Simulation summary

crystal & space group & measured & method & remark & enthalpy of formation [eV atom⁻¹] \\
\hline
molybdenum tungsten iron silicide MoWFe₆Si₄ & I4/mmm, No. 139 & - & rev-vdW-DF2 & - & -0.37 \\
intermetallic Ti₂Ni₂In & P4/mbm, No. 127 & - & r2SCAN meta-GGA & - & -0.44 \\
TiPN3 & C2/c & - & r2SCAN meta-GGA & - & -1.02 \\
lanthanum tungsten nitride LaW₂N₃ & C2/m, No. 12 & - & r2SCAN meta-GGA & - & -0.84 \\
gallium aluminum indium phosphide Ga₂AlInP₄ & Cm, No. 8 & - & GGA-PBEsol & - & -0.23 \\
manganese tantalum telluride MnTaTe₅ & Cmcm, No. 63 & - & r²SCAN+rVV10 & - & -0.35 \\
silicon diselenide & P2₁/c, No. 14 & SiSe2 (Ibam): formation enthalpy -180 kJ/mol (298 K, thermochemical tables) & r²SCAN+rVV10+SOC & - & -0.50 \\
W₂Os₅SiB₂ & P4/mbm, No. 127 & - & r2SCAN meta-GGA & - & -0.24 \\
ordered ScSe₀.₅S₀.₅ & P6₃/mmc, No. 194 & - & HSE06 hybrid DFT & - & -1.97 \\
intermetallic NiCuAl & Imma, No. 74 & - & MACE-MPA-0 (machine-learned potential) & - & -0.09 \\
intermetallic RuNiMgGa & F4̄3m, No. 216 & - & GGA-PBEsol & - & -0.24 \\
cadmium telluride & R3m, No. 160 & CdTe (F-43m): formation enthalpy -100.4 kJ/mol (experimental value from handbooks) & SCAN+rVV10 & - & -0.44 \\
strontium lead fluoride SrPb₂F₆ & Immm, No. 71 & - & r²SCAN+rVV10+SOC & - & -3.06 \\
YbY₂RhPd₂Pb₃ & Amm2, No. 38 & - & r2SCAN meta-GGA & - & -0.78 \\
C₇H₇ClN₂O & P1̄, No. 2 & - & DFT-LDA & doubtful: it includes the strain energy of another functional's geometry & -0.30 \\
intermetallic Ta₂MoIr & P4/mmm, No. 123 & - & PET-OMat-S (machine-learned potential) & - & -0.38 \\
intermetallic LaAuSn & P6₃/mmc, No. 194 & - & r2SCAN meta-GGA & - & -0.94 \\
chromium tantalum niobium germanide CrTa₄NbGe₆ & P2/m, No. 10 & - & MS1 & doubtful: it includes the strain energy of another functional's geometry & 0.10 \\
intermetallic BaPtTlSn₂ & Imm2, No. 44 & - & DFT-LDA & doubtful: it includes the strain energy of another functional's geometry & -0.62 \\
scandium platinum tin telluride Sc₂Pt₂SnTe & P4̄m2, No. 115 & - & r²SCAN+rVV10 & - & -1.20 \\
iron(II) bromide & P3̄m1, No. 164 & formation enthalpy -249.8 kJ/mol, or -0.863 eV/atom (298 K) & GGA-PBE & - & -0.43 \\
InCl3 & C2/m & formation enthalpy -128.4 kcal/mol (298 K) & PBE0 & - & -1.26 \\
CrNi6Au & P4/mmm & - & r2SCAN meta-GGA & - & 0.07 \\
LiNb2O5 & Cmcm & - & r2SCAN meta-GGA & - & -2.76 \\